Experimental results

compound & method & cell volume V [Å³] \\
\hline
GaPH12C3 (P21/m, Z = 2, 150 K, diffraction) & experiment & 350.9 \\
Nd2Zr2O7 (cubic pyrochlore, Fd-3m, 88 atoms per cell, 300 K, powder XRD) & experiment & 1208 \\
K5NaP3H3O12 (Pna21, 96 atoms per cell, 100 K, diffraction) & experiment & 1302 \\
VTe (B8_1, P63/mmc, Z = 2) & experiment & 84.26 \\
K2ReCl6 (K2PtCl6 type, Fm-3m, Z = 4) & experiment & 958.9 \\
PuB2C (ThB2C-type rhombohedral, R-3m, hexagonal axes, Z = 9, single crystal, 295 K, hexagonal setting, single-crystal X-ray diffraction) & experiment & 396.9 \\
K2PdCl4 (K2PtCl4 type, P4/mmm, Z = 1) & experiment & 203.8 \\
Rb2CrF6 (cubic, Fm-3m, 36 atoms per cell) & experiment & 615.4 \\
CrCuS2 (R3m, hexagonal axes, 12 atoms per cell, 300 K, synchrotron powder diffraction) & experiment & 196.8 \\
Sb2MoS (C2/m, 64 atoms per cell, diffraction) & experiment & 1503 \\
C10H9 (C2, 76 atoms per cell, 130 K, diffraction) & experiment & 696.1 \\
La(OH)3 (hexagonal, P63/m, Z = 2) & experiment & 142.1 \\